Simulation summary

SnHfSi2O8 in Cmmm; HSE06; calculated minimum direct band gap 4.751 eV
NaCd2ScSe3S in Cm; r2SCAN+rVV10; calculated minimum direct band gap 2.498 eV
Ba2LaTaO6 in C2/m, -1% biaxial strain in the (001) plane; MN12-SX; calculated minimum direct band gap 5.303 eV
AgAlSe2 in P-4m2, +1.5% biaxial strain in the (001) plane; HSE06; calculated minimum direct band gap 1.749 eV; median energy of optical excitations 6.598 eV; E_strain 2.302 meV/atom; mean in-plane normal stress in the tension-positive convention 0.984 GPa [expt.: unstrained AgAlSe2 (chalcopyrite, I-42d): band gap 2.55 eV]
Ag2Al2SSe3 in C2, +2.4% uniaxial strain along [100]; GGA-PBEsol; calculated minimum direct band gap 1.228 eV
SrGe3Te4 in Pm; r2SCAN-L; calculated minimum direct band gap 0.700 eV
K3RbBeP2 in R3m; HSE06; calculated minimum direct band gap 1.882 eV
tetragonal BaO2 in I4/mmm, -3% biaxial strain in the (110) plane; evGW0@r2SCAN; calculated minimum direct band gap 4.118 eV
Cd2Ga2S5 in P-3m1, on the lattice of Mg2Ga2S5; DD-r2SCANH; calculated minimum direct band gap 2.162 eV
Ba2Ge2AsP3 in C2, -1.6% uniaxial strain along [001]; HSE06; calculated minimum direct band gap 1.510 eV; E_strain 1.733 meV/atom; uniaxial stress σ (positive in tension) -1.276 GPa
CaSnSeTe in Pmm2; HSE06; calculated minimum direct band gap 0.694 eV
BaSr2Ti3O9 in P-3m1, +2.4% uniaxial strain along [11-20]; PBEsol+U; calculated minimum direct band gap 2.288 eV
LuGaO3 in Imma, on the lattice of LaGaO3; HSE06; calculated minimum direct band gap 4.338 eV
InAl4P4Sb in R3m, on the lattice of InAl4P4As; GGA-PBEsol (remark: doubtful: the gap is so narrow that the bands may be crossed or inverted); calculated minimum direct band gap 0.803 eV
GaAl2N3 in I-4m2, -1.5% uniaxial strain along [001]; rMGGAC; calculated minimum direct band gap 4.264 eV [expt.: GaAl2N3 (alloy, P63mc): band gap 4.87 eV (film, optical transmittance and reflectance)]
Si3Ge7 in R3m, +1% biaxial strain in the (0001) plane; AM05; calculated minimum direct band gap 0.241 eV
Sn5S2Se2Te in R3m, on the lattice of Pb5S2Se2Te; LAK; calculated minimum direct band gap 0.495 eV
InGa4P3As2 in R3m, +0.5% uniaxial strain along [11-20]; r2SCAN+rVV10; calculated minimum direct band gap 1.167 eV
Hf3Si3N8 in C2; evGW@r2SCAN; calculated minimum direct band gap 3.235 eV
Cl in P2_1/c; evGW0@r2SCAN; calculated minimum direct band gap 5.110 eV
orthorhombic CsPbBr3 in Pnma, -2.4% uniaxial strain along [010], other dimensions held; WC; calculated minimum direct band gap 2.880 eV
Pb3SnS4 in R-3m, on the lattice of Pb3SnSe4; TPSSh; calculated minimum direct band gap 0.917 eV
InS in Pnnm; DD-r2SCANH (remark: doubtful: the result may owe much to the strain of another method's geometry); calculated minimum direct band gap 2.808 eV [expt.: smallest direct gap 2.58 eV (orthorhombic, single crystal, 10 K, optical absorption)]
SrBi2O4 in R-3m, +3% uniaxial strain along [11-20]; evGW0@r2SCAN; calculated minimum direct band gap 3.707 eV